With HSE06, we obtain for Ti2Cu3Ga (space group P4/mmm) (on the lattice of Ti2Ru3Ga) a net magnetic moment μ of 0.29 μ_B/atom.

With r²SCAN, we obtain for BaNi5P3 (space group Cmcm) an electric field gradient (EFG) Vzz at barium nuclei of 10.5 ×10²¹ V/m², an asymmetry parameter η of the Ba EFG tensor of 0.31, an absolute value of the nuclear quadrupole coupling constant of barium of 60.2 MHz and a highest NQR transition frequency for Ba of 30.6 MHz.

With r2SCAN+D3(BJ), we obtain for 1T-HfS2 (under biaxial strain of +1.5% in the (0001) plane) a strain energy per atom of 5.237 meV atom⁻¹ and an average in-plane stress (tensile positive) of 2.573 GPa.

With r²SCAN, we obtain for melt-quenched amorphous Hf0.6Ti0.4O2 (remark: a learned potential made the glass) a low-frequency dielectric constant of 20.811.

Calculations on orthorhombic LaBaSi2 (space group Cmcm) with r²SCAN yield a log-log slope of magnetic moment versus volume of 1.20 and a bulk modulus B of 41.3 GPa.

With r²SCAN, we obtain for SrCo5P3 (space group Cmcm) a cell volume per atom of 13.1 A^3/atom.

Calculations on tetragonal BeCu2SiS4 (space group I-42m) with r²SCAN yield a constant-volume specific heat capacity at 298 K of 0.572 J/(g K).

Calculations on triclinic K2Co(SeO4)2·2H2O (space group P-1) with r2SCAN+U yield a ⟨q_Bader⟩(K) of 0.89 e, a ⟨q_Bader⟩(Co) of 1.49 e, a ⟨q_Bader⟩(H) of 0.63 e, a ⟨q_Bader⟩(Se) of 2.95 e and a ⟨q_Bader⟩(O) of -1.17 e.

Calculations on tetragonal Rh2MnZr3 (space group P4/mmm) with r²SCAN yield a per-atom electron population of the occupied Zr(4d) states of 3.0, an EF-referenced center of mass of the occupied Zr 4d partial DOS of -2.57 eV, a per-atom electron population of the occupied Mn(3d) states of 5.7, an EF-referenced center of mass of the occupied Mn 3d partial DOS of -2.57 eV, a per-atom electron population of the occupied Rh(4d) states of 8.3 and an EF-referenced center of mass of the occupied Rh 4d partial DOS of -3.22 eV.

Calculations on orthorhombic Zr2ScC3 (space group Immm) (spin-orbit: if heavy) with phonons alone in r2SCAN, at 300 K yield a phonon-limited electrical resistivity at room temperature of 9.91 micro-ohm cm and an electron MFP at room temperature (r²SCAN, incl. SOC correction if any) of 13.3 nm.

Calculations on a neutral O vacancy (site 3 of 4) in Mg7NiO8 (space group P4/mmm) (32-atom cell) with HISS (remark: doubtful) yield a computed widest band gap in the vicinity of the Fermi level of 1.993 eV.

With r²SCAN, we obtain for tetragonal CsSbClF3 (space group I-42m) a density of states effective mass for electrons of 7.1 mₑ, a conduction band effective density of states Nc at room temperature of 4.7e+20 cm⁻³, an energy separation between the two lowest conduction bands of 0.00 eV, a hole effective mass of 2.2 mₑ, a density of states effective mass of holes of 4.0 mₑ and a NV (300 K) of 2e+20 cm⁻³.

With SCAN, we obtain for hexagonal VCsCl3 a largest on-site spin moment of 2.645 Bohr magnetons. As measured, it has an ordered moment of 1.9 μB (CsNiCl3 type, single crystal, for V, extrapolated to 0 K).

With r2SCAN+U, we obtain for monoclinic CrMgBiO5 (space group P21/c) a net magnetic moment μ of 0.12 μ_B/atom.

Calculations on Gd4GeO8 (space group Pnma) (at 600 K) with r²SCAN yield a median mean free path of heat-carrying phonons of 6.5 nm, a median vg (heat carriers) of 2.1 km s⁻¹ and a κ-weighted median phonon relaxation time of 3.0 ps.

With r2SCANh, we obtain for orthorhombic SrB4O7 (space group Pmn21) a lattice parameter a of 10.697 Å, a unit-cell parameter b of 4.418 Å and a c-axis length of 4.227 Å. In the lab, SrB4O7 (Pmn21) shows a = 10.724, b = 4.447, c = 4.239 Å (diffraction, on the paper's own axes).

Calculations on rhombohedral InYTeS (space group R3m) with r2SCAN and r2SCAN+rVV10 yield a largest linear electro-optic coefficient of 6.28 pm/V, a maximum electro-optic figure of merit n³r of 166 pm/V and a maximum n³r/ε with ε along the applied field of 8.21 pm/V.

Calculations on orthorhombic In2AgSbTe2 (space group Cmc21) (T = 300 K) with r2SCAN+rVV10 yield a 3rd-order/2nd-order force ratio in percent for thermal displacements with classical statistics of 24, a 4ph percentage of the scattering rate of heat-carrying modes of 25 and a percentage of lattice thermal conductivity from wave-like tunnelling of 7.

Calculations on monoclinic Cu2Pd2Sc (space group C2/m) with r²SCAN yield an absorption cross section per unit volume of a small sphere in water from 400 to 700 nm of 16 μm²/μm³ and an absorption cross section per unit volume of a small sphere in water from 700 to 1350 nm of 7.0 μm²/μm³.

With r²SCAN, we obtain for rhombohedral ZnAg3Na3Cl8 (space group R-3m) a density of states effective mass for electrons of 0.39 mₑ, a conduction band effective density of states Nc at room temperature of 6.1e+18 cm⁻³, an energy separation between the two lowest conduction bands of 1.07 eV, a hole effective mass of 3.8 mₑ, a density of states effective mass of holes of 8.7 mₑ and a NV (300 K) of 6.4e+20 cm⁻³.

Calculations on the monoclinic Cd2HgS3 (13-3) surface (space group Cc) (outermost layer Cd2HgS3, subsurface Cd2HgS3, from the bulk band edges) with r2SCAN+rVV10 yield an E_vac − E_CBM of 5.24 eV.

Calculations on rhombohedral NbInO3 (space group R-3) with r²SCAN yield a C15 of 3.1 GPa.

Calculations on Cu2ZnGeTe2S2 (space group C2) with r²SCAN yield a cell volume per atom of 22.5 A^3/atom.

With HSE06+SOC, we obtain for holes in orthorhombic Cu2SiSe3 (space group Cmc21) a peak relaxation-time-normalized power factor at room temperature of 12 ×10¹⁰ W/(m K² s), a peak relaxation-time-normalized power factor at 600 K of 30 ×10¹⁰ W/(m K² s) and a peak relaxation-time-normalized power factor at 900 K of 48 ×10¹⁰ W/(m K² s).

Calculations on wurtsalt ZnZrN2 (space group P3m1) with strained cells' stresses (r2SCAN) yield an AMSET input longitudinal modulus of 312 GPa.

With r2SCAN+rVV10, we obtain for Ta2Ni(101) deposited on AlN(10-10) (remark: this method failed a lab check: work of separation) an interface separation energy of 2.88 J/m².

Calculations on I replacing Te in rhombohedral Bi3SbTe6 (space group R-3m) (Wyck. 3a, frac. coords. 0 0 0, most defect-favoring growth limit) with r2SCAN+rVV10 with HSE06 band edges (remark: further charges may be stable) yield a formation energy with the Fermi level at midgap of 0.72 eV.

With r2SCAN+rVV10, we obtain for monoclinic CrPSe3S (space group C2/m) a root-mean-square displacement of Cr along one axis at 298 K of 0.095 Å, a root-mean-square displacement of P along one axis at 298 K of 0.097 Å, a root-mean-square displacement of Se along one axis at 298 K of 0.110 Å and a root-mean-square displacement of S along one axis at 298 K of 0.099 Å.

Calculations on monoclinic MoNi2Se5 (space group C2/m) with r2SCAN+rVV10 yield a cell volume per atom of 18.6 A^3/atom.

Calculations on trigonal ordered Zr0.75Ti0.25N (space group P-3m1) with r²SCAN yield a crystal density of 6.87 g/cc, an E_coh per atom of 7.01 eV atom⁻¹ and a density of states at the Fermi level of 0.199 per eV per atom.

Calculations on orthorhombic AlPtSr (space group Pnma) with r²SCAN yield an imaginary dielectric function ε2 (interband only) at 3 eV of 8.0 and an imaginary dielectric function ε2 (interband only) at 5 eV of 4.5.

With r²SCAN, we obtain for tetragonal Al4Co3Pt (space group P4/mmm) (uniaxial strain ε = +0.75% along [110]) a lattice parameter a of 2.811 Å, a c-axis length of 12.23 Å, a crystal density of 8.248 g/cc, a mean distance to the closest neighbouring atom of 2.475 Å, a minimum distance from Pt to its nearest neighbors of 2.674 Å and a maximum distance from Pt to its first-shell neighbors of 2.811 Å.